First-principles data

According to r²SCAN, Y4PdIn12 in Im-3m has a cell volume per atom of 24 A^3/atom.

At the r²SCAN level, L10 TaIr shows a mass per unit volume of 19.58 g/cc, an E$_{compound}$ − E$_{competing}$ phases of -3 meV/atom, a cohesive energy of 8.19 eV/atom and a density of states at the Fermi energy of 0.68 per eV per atom.

At the r²SCAN level, SrPt$_2$Ge in R-3m shows a calculated VBM–CBM gap of 0.0 eV.

At the r2SCAN+rVV10 level, DySCl in Pmmn shows a formation energy per atom of -2.5 eV/atom.

At the r2SCAN+U level, Cr$_2$Si$_5$O$_{12}$ in C222 shows a mass per unit volume of 2.69 g/cc and an E$_{compound}$ − E$_{competing}$ phases of 72 meV/atom.

At the r2SCAN+rVV10 level, Cs2CuBr4 in Pnma shows a mass per unit volume of 4.25 g/cc, an E$_{compound}$ − E$_{competing}$ phases of 9 meV/atom and a cohesive energy of 3.02 eV/atom.

According to PBEsol, TaZrC$_2$ in I4$_1$/amd has a phonon-induced electrical resistivity parallel to the basal plane at 300 K of 17.09 uOhm cm, a 300 K lattice-scattering resistivity along c of 19.96 uOhm cm, an electron-phonon coupling constant λ of 0.544 and an electron mean free path λ (300 K) of 6.229 nm.

At the r2SCAN+rVV10 level, silver tricyanomethanide (AgC$_4$N$_3$) in Ima2 shows a mass per unit volume of 2.77 g/cc, an E$_{compound}$ − E$_{competing}$ phases of 525 meV/atom and a cohesive energy of 5.54 eV/atom.

According to r2SCAN, of the electrons alone, at long wavelengths, CsGaF4 in P4/mmm has an optical refractive index of 1.505 and a birefringence of 0.014.

At the PBE level, AlBN$_2$ in P3m1 shows a hole effective mass m$_h$* harmonically averaged over directions of 0.814 m_e.

According to r²SCAN, barium iodide (BaI$_2$) in Pmn2$_1$ has a calculated minimum direct band gap of 4.11 eV.

At the r²SCAN level, La2Co2O3Te2 in I4/mmm shows a mass per unit volume of 6.76 g/cc.

At the r²SCAN level, MoRuP in P-62m shows a cell volume per atom of 14 A^3/atom.

According to PBEsol, Ta in Im-3m has a mass per unit volume of 17.00 g/cc, a mean nearest-neighbour distance of 2.842 angstrom, a length of lattice vector a of 3.282 angstrom and an average distance from the Ta site to its 8 nearest neighbors of 2.842 angstrom. In the lab, it shows a density of 16600 kg/m³ (at STP) and a = 3.306 Å (cubic, powder).

At the r2SCAN+U level, Mn(BF$_4$)F in I-4 shows a cell volume per atom of 12 A^3/atom.

At the r2SCAN+rVV10 level, K$_3$AgCu$_2$O$_6$ in P-1 shows a bulk elastic modulus of 64 GPa.

At the PW91 level, BaGe in Cmcm shows a density of states within about 0.2 eV of the Fermi energy of 0.306 states/eV per atom.

At the GFN1-xTB (tight binding) level, SnSi$_2$Ge$_3$ in P3m1 (uniaxially strained by +0.5% along [0001]) shows a lowest optical phonon frequency at Γ (imaginary shown as negative) of 38.66 cm⁻¹.

At the r2SCAN+rVV10 level, Be$_2$TiN$_2$ in P-3m1 shows a total magnetic moment per atom of 0.0 μ_B/atom.

At the r²SCAN level, LiAgNi$_2$F$_6$ in Immm shows a formation energy per atom of -2.2 eV/atom.

At the r²SCAN level, NiAuSn$_2$ in P6$_3$/mmc shows a total magnetic moment per atom of 0.0 μ_B/atom.

At the r²SCAN level, the (131) facet of ScNiSi$_3$ in Cmmm (NSP calculation) shows a γ$_{surf}$ of 1.4 J/m^2.

At the PBE level, NaGd$_2$CuS$_4$ in R3m shows a total magnetic moment per atom of 0.0 μ_B/atom.

According to PET-MAD-S 1.6 (machine-learned potential), lanthanum oxyselenide (La$_2$O$_2$Se) in P-3m1 has a lattice thermal conductivity at 300 K, averaged over x, y and z of 8.187 W/(m K), a basal-plane (⊥ c) lattice thermal conductivity at T = 300 K of 8.541 W/(m K), a κ$_{ph}$ ∥ c at 300 K of 7.480 W/(m K) and a mean phonon thermal conductivity κ$_{ph}$ at 300 K, excluding phonon-isotope scattering of 8.338 W/(m K).

At the HSE06 level, Hg$_2$WTe$_2$O$_8$ in P-1 shows a calculated minimum direct band gap of 3.98 eV and a mass per unit volume of 6.04 g/cc.

At the r²SCAN level, Hf$_2$ZrO$_6$ in P-3m1 shows a mass per unit volume of 9.25 g/cc, an E$_{compound}$ − E$_{competing}$ phases of 73 meV/atom and a cohesive energy of 7.65 eV/atom.

At the MS2 level, an isolated sheet of ordered GaTe$_{0.5}$Se$_{0.5}$ in P-3m1 (1 layer thick) (remark: doubtful) shows a surface ionisation energy of 5.6 eV.

At the r2SCAN+rVV10 level, IrTcCl$_6$ in P-31m shows a mass per unit volume of 4.43 g/cc, an E$_{compound}$ − E$_{competing}$ phases of 101 meV/atom and a cohesive energy of 3.57 eV/atom.

At the r²SCAN level, NiCr$_2$Se$_2$S$_2$ in C2/m shows a mass per unit volume of 5.22 g/cc and a cohesive energy of 4.00 eV/atom.

At the HSE06+D3 level, C$_4$H$_8$O$_2$N$_4$ in P-1 shows a formation energy per atom of -0.4 eV/atom.

According to the RPA on formation and cohesion (on PBE's orbitals), rock salt sodium hydride has an energy of formation from the elements within the RPA of -0.30 eV/atom and a RPA cohesive energy of 1.98 eV/atom. In the lab, NaH (Fm-3m) shows a formation enthalpy of -56.3 kJ/mol (at 298 K, from a table of selected values) and a cohesive energy of 1.98 eV per atom.

At the PBEsol level, HfAu$_2$Ga in Fm-3m shows a lowest optical phonon frequency at Γ (imaginary shown as negative) of 88.53 cm⁻¹.